Crystal	Symmetry	Method	Result	experiment
PtAgSbS3	P212121	r2SCAN	calculated min. direct gap (incl. SOC) 1.01 eV	-
cubic InSb(110) grown on orthorhombic CaSc2O4(001)	-	r2SCAN+rVV10	work of separation (WoS) 0.660 J/m2; d_min (film–substrate) 2.16 angstrom; interfacial dipole shift 0.610 eV	-
Sn4FeY2	Amm2	r2SCAN	worst-axis ρ_0λ 85.1 ×10⁻¹⁶ Ω m²	-
IrCaO3	P21/c	r2SCAN	largest atomic magnetic moment 0.27 μB; magnetization 0.00 T; magnitude of the spin polarization at the Fermi level 0.00 %; min(E_non-FM) − E_FM -6 meV per magnetic atom	IrCaO3 (Cmcm): saturation moment per atom = 0.008 μB (polycrystal, 5 K, SQUID magnetometry)